Calculated properties

Formula & Symmetry & Theory & K$_{0}$ [GPa] & experiment \\
\hline
Sr$_{6}$Bi$_{2}$Ga$_{12}$O$_{27}$ & #146 & DFT (r2SCAN) & 82 & - \\
ZrPdAl & #190 & DFT (r2SCAN) & 146 & - \\
Fe3CoB4 & Pm & DFT (r2SCAN) & 237 & - \\
ScRhSi & #189 & SevenNet-l3i5 (machine-learned potential) & 155 & - \\
rock-salt caesium fluoride & - & DFT (r2SCAN) & 26 & bulk modulus 25 GPa (295 K, average of room-temperature measurements in Landolt-Börnstein) \\
Ca$_{2}$Pt$_{3}$InGe$_{4}$ & #115 & DFT (r2SCAN) & 103 & - \\
lukechangite Na$_{3}$Ce$_{2}$(CO$_{3}$)$_{4}$F & - & r2SCAN+U & 84 & - \\
Ba$_{3}$Pt$_{7}$Ag$_{2}$ & #166 & DFT (r2SCAN) & 118 & - \\
HfTaPt$_{6}$ & #194 & DFT (r2SCAN) & 268 & - \\
Mg$_{2}$SnGeO$_{6}$ & #146 & optPBE-vdW & 152 & - \\
La$_{2}$Te$_{2}$S & #72 & r2SCAN+rVV10 & 53 & - \\
VSb(PO4)2 & P21/m & r2SCAN+U & 55 & - \\